Formula, Symmetry, Case, Theory, Remark, Highest Γ-point phonon frequency [1/cm], experimental value
YRhAuCd, Pmmm, -, MACE-MPA-0 (machine-learned potential), without LO-TO splitting, 164, -
Ba2P, Fm-3m, -, HSEsol, without LO-TO splitting, 194, -
CaAl4O7, C2/c, -, r²SCAN, without LO-TO splitting, 945, -
Sr2Co(BO3)2, C2/m, -, r2SCAN+U, without LO-TO splitting, 1257, -
BaCaAg₂Sn₂, Imm2, -0.75% equibiaxial strain in (100), GGA-PBEsol, without LO-TO splitting, 161, -
IrAg7, Fm-3m, -1.5% biaxial strain in the (001) plane, GGA-PBEsol, without LO-TO splitting, 200, -
Ba₂AgAuAs₂, P6̄m2, -, GGA-PBEsol, without LO-TO splitting, 171, -
Cu₂CdSiS₃Se, Cm, -, GGA-PBEsol, without LO-TO splitting, 488, -
Ga2HfO5, Cmcm, -, SevenNet-l3i5 (machine-learned potential), without LO-TO splitting, 767, -
ordered Sr₀.₅Ca₀.₅Br₂, Cmmm, in the unit cell of SrCaCl₄, GGA-PBEsol, without LO-TO splitting, 274, -
rubidium hexaiodostannate (Rb₂SnI₆), Fm3̄m, -, r2SCAN+rVV10, has imaginary modes; without LO-TO splitting, 166, -
zircon-type bismuth vanadate, -, under uniaxial strain of -0.8% in the [100] direction, PBE0, without LO-TO splitting, 910, unstrained BiVO4 (I41/amd): highest zone-centre phonon 858 cm⁻¹ (Raman)
AgCr₃O₈, C2/m, -, r2SCAN+U, without LO-TO splitting, 985, -
ordered Hf₀.₅Zr₀.₅O₂, P4/nbm, -, r²SCAN, has imaginary modes; without LO-TO splitting, 720, -
AuInS₂, P4₂/m, -, GGA-PBEsol, doubtful: it relaxed to a cell whose proportions differ from the given one's by over 8%; without LO-TO splitting, 340, -
sodium trititanate (Na₂Ti₃O₇), P2₁/m, -, r2SCAN+D4, without LO-TO splitting, 915, -